{"formula": "1T-Gd2CCl2", "xc": "r2SCAN+rVV10", "square root of the c-axis mean-square displacement (MSD) of Gd at 298 K [Å]": 0.088, "square root of the c-axis mean-square displacement (MSD) of C at 298 K [Å]": 0.098, "C RMS displacement ⊥ c at 298 K [Å]": 0.096, "square root of the c-axis mean-square displacement (MSD) of Cl at 298 K [Å]": 0.096, "Cl RMS displacement ⊥ c at 298 K [Å]": 0.106}
{"formula": "YMn6Sn6", "sg": "P6/mmm", "xc": "DFT-PBEsol", "ħω_p (majority spin) [eV]": 2.1, "N(EF) for majority spin [per eV per atom]": 0.11, "majority-spin electron–phonon coupling constant λ": 0.088, "majority-spin transport electron-phonon coupling constant": 0.10, "ħω_p (minority spin) [eV]": 1.7, "minority-spin DOS at EF [per eV per atom]": 0.24}
{"formula": "NbO-type WN", "xc": "DFT (r2SCAN)", "energy below which phonons contribute half of the electrical resistivity at 77 K [meV]": 16}
{"formula": "InB4P5", "sg": "Imm2", "xc": "GFN1-xTB (tight binding)", "remark": "doubtful: it relaxed to a cell whose proportions differ from the given one's by over 8%", "min. optical phonon freq. at Γ (imag. as negative) [1/cm]": -119.3}
{"formula": "orthorhombic Ca3In2P4", "sg": "Pnnm", "case": "holes", "xc": "HSE06 with spin–orbit coupling", "thermoelectric power at 300 K and a carrier density of 1e+18 cm⁻³ [μV K⁻¹]": 373, "thermoelectric power at 300 K and a carrier density of 1e+19 cm⁻³ [μV K⁻¹]": 188, "thermoelectric power at 300 K and a carrier density of 1e+20 cm⁻³ [μV K⁻¹]": 67, "thermoelectric power at 300 K and a carrier density of 1e+21 cm⁻³ [μV K⁻¹]": 31}
{"formula": "monoclinic TlCo2Br6", "sg": "C2/c", "xc": "r2SCAN+U+rVV10", "average net Bader charge per Tl atom [e]": 0.89, "average net Bader charge per Co atom [e]": 1.09, "average net Bader charge per Br atom [e]": -0.51}
{"formula": "tetragonal SrRuAsF", "sg": "P4/nmm", "xc": "DFT (r2SCAN)", "EFG Vzz (Sr) [×10²¹ V/m²]": -1.60, "asymmetry parameter η of the Sr EFG tensor": 0.00, "Sr quadrupolar coupling magnitude [MHz]": 11.8, "highest-frequency Sr NQR line [MHz]": 1.96, "EFG Vzz (Ru) [×10²¹ V/m²]": 4.13, "asymmetry parameter η of the Ru EFG tensor": 0.00}
{"formula": "tetragonal HfZr2Co2", "sg": "P4/mbm", "xc": "DFT (r2SCAN)", "average net Bader charge per Hf atom [e]": 0.71, "average net Bader charge per Zr atom [e]": 1.25, "average net Bader charge per Co atom [e]": -1.61}
{"formula": "Sr2SiSe4", "sg": "Ama2", "xc": "r2SCAN+rVV10", "mean on-site interatomic force constant (IFC) for Sr [N/m]": 68, "mean on-site interatomic force constant (IFC) for Si [N/m]": 248, "mean on-site interatomic force constant (IFC) for Se [N/m]": 113}
{"formula": "Ta5VPt2", "sg": "P-4m2", "xc": "DFT (r2SCAN)", "V atomic magnetic moment μ(V) [Bohr magnetons]": 1.16}
{"formula": "orthorhombic Li2RuTeO6", "sg": "Pnn2", "xc": "DFT (r2SCAN)", "2p-projected electron count per O site in the occupied bands": 5.0, "centre of gravity of the occupied O 2p states with respect to the top of the valence band [eV]": -4.25}
{"formula": "Ca7Tl3N2", "sg": "Cmmm", "xc": "DFT (r2SCAN)", "calculated Eg (with SOC) [eV]": 0.00}
{"formula": "Tl2SnTe3", "sg": "Pnma", "xc": "r2SCAN+rVV10", "E_above_hull [meV/atom]": 0.0, "atomisation energy per atom [eV/atom]": 2.93, "D_calc [g/cc]": 7.44, "formation energy per atom including spin-orbit coupling [eV/atom]": -0.273, "experiment": "density = 7.53 g/cm³ (orthorhombic, directly measured)"}
{"formula": "orthorhombic Ba3SiBr2", "sg": "Immm", "xc": "hybrid DFT (HSE06)", "remark": "doubtful: it includes the strain energy of another functional's geometry", "E_form [eV/atom]": -1.5}
{"formula": "tetragonal NdRuGe", "sg": "P4/nmm", "xc": "DFT (r2SCAN)", "real relative permittivity (n² − k²) at 633 nm": 7.7, "ε″(633 nm)": 16}
{"formula": "triclinic LiAg4F7", "sg": "P1", "xc": "DFT (r2SCAN)", "EFG Vzz (Li) [×10²¹ V/m²]": -0.111, "asymmetry parameter η of the Li EFG tensor": 0.82, "Li quadrupolar coupling magnitude [MHz]": 0.108, "highest-frequency Li NQR line [MHz]": 0.060}
{"formula": "orthorhombic Li2TaO3", "sg": "Fddd", "xc": "DFT (r2SCAN)", "average net Bader charge per Li atom [e]": 0.90, "average net Bader charge per Ta atom [e]": 2.43, "average net Bader charge per O atom [e]": -1.41}
{"formula": "TlCoSbF6", "sg": "P3", "xc": "r2SCAN+U", "E_above_hull [meV/atom]": 82, "D_calc [g/cc]": 5.36, "formation energy per atom including spin-orbit coupling [eV/atom]": -2.245}
{"formula": "norsethite BaMg(CO3)2", "sg": "R-3m", "xc": "DFT (r2SCAN)", "bulk modulus [GPa]": 81, "experiment": "BaMg(CO3)2 (R-3c): bulk modulus = 66.2 GPa (single crystal, single-crystal X-ray diffraction in a diamond-anvil cell)"}
{"formula": "hexagonal MnFe6Ge6", "sg": "P6/mmm", "case": "uniaxially strained by +2% along [11-20]", "xc": "DFT (r2SCAN)", "total magnetic moment per atom [μB/atom]": 1.3}
{"formula": "orthorhombic Cu8Ge2Si", "sg": "Immm", "xc": "DFT (r2SCAN)", "3p-projected electron count per Si site in the occupied bands": 3.5, "DOS-weighted average of E − EF over occupied Si 3p states [eV]": -4.53}
{"formula": "CsMgPuSe3", "sg": "Cmcm", "xc": "r2SCAN+rVV10", "E_above_hull [meV/atom]": 13, "atomisation energy per atom [eV/atom]": 4.10, "D_calc [g/cc]": 5.50, "formation energy per atom including spin-orbit coupling [eV/atom]": -1.680}
{"formula": "tetragonal ordered Zr0.25Ti0.75Pd3", "sg": "P4/mmm", "xc": "DFT (r2SCAN)", "volume-normalised absorption cross-section of a small spherical particle in water over 400–700 nm [μm²/μm³]": 8.1, "volume-normalised absorption cross-section of a small spherical particle in water over 700–1350 nm [μm²/μm³]": 1.8}
{"formula": "La2SeSCl2", "sg": "Pmn21", "xc": "EV93", "hole effective mass (harmonic mean over directions) [m_0]": 0.817}
{"formula": "K2Zr(BO3)2", "sg": "R-3m", "case": "Nb on Zr's site", "xc": "hybrid DFT (HSE06)", "(+1/0) CTL above the VBM [eV]": 3.01, "(+1/0) CTL below the CBM [eV]": 2.29, "(0/−1) CTL above the VBM [eV]": 4.55, "(0/−1) CTL below the CBM [eV]": 0.75}
{"formula": "cubic Pd3Ga7", "sg": "Im-3m", "case": "electron carriers", "xc": "HSE06 with spin–orbit coupling", "thermoelectric power at 900 K and a carrier density of 1e+18 cm⁻³ [μV K⁻¹]": 4, "thermoelectric power at 900 K and a carrier density of 1e+19 cm⁻³ [μV K⁻¹]": 4, "thermoelectric power at 900 K and a carrier density of 1e+20 cm⁻³ [μV K⁻¹]": 4, "thermoelectric power at 900 K and a carrier density of 1e+21 cm⁻³ [μV K⁻¹]": 6}
{"formula": "tetragonal Sc2MoRh5B2", "sg": "P4/mbm", "xc": "DFT (r2SCAN)", "mean interband ε″ (800–2500 nm)": 29}
{"formula": "tetragonal ZrRuFeSn", "sg": "P4/nmm", "xc": "MS0", "remark": "doubtful: it includes the strain energy of another functional's geometry", "energy difference ΔE with respect to the F-43m ordered configuration [meV/atom]": 2.417}
{"formula": "tetragonal ordered Nb2W2.5Mo0.5", "sg": "P4/mmm", "xc": "PET-OMat-S (machine-learned potential)", "GH [GPa]": 73.94, "Young's modulus (Voigt–Reuss–Hill average) [GPa]": 200.9, "second-order elastic constant C11 [GPa]": 373.2, "second-order elastic constant C12 [GPa]": 170.8, "second-order elastic constant C13 [GPa]": 169.2, "second-order elastic constant C33 [GPa]": 366.0}
{"formula": "orthorhombic ZrNb5", "sg": "Cmmm", "case": "(110) surface plane, Zr termination above Nb", "xc": "DFT (r2SCAN)", "electron work function [eV]": 3.4}
{"formula": "orthorhombic Ca2Au3In", "sg": "Fmmm", "xc": "DFT (r2SCAN)", "Ca 3d contribution to N(EF) in states per eV per Ca atom": 0.36, "Au 5d contribution to N(EF) in states per eV per Au atom": 0.066, "In 5s contribution to N(EF) in states per eV per In atom": 0.055, "In 5p contribution to N(EF) in states per eV per In atom": 0.99}
{"formula": "monoclinic Sr2ErPaS6", "sg": "P2_1/c", "xc": "r2SCAN+rVV10", "atomic volume [Å^3/atom]": 26}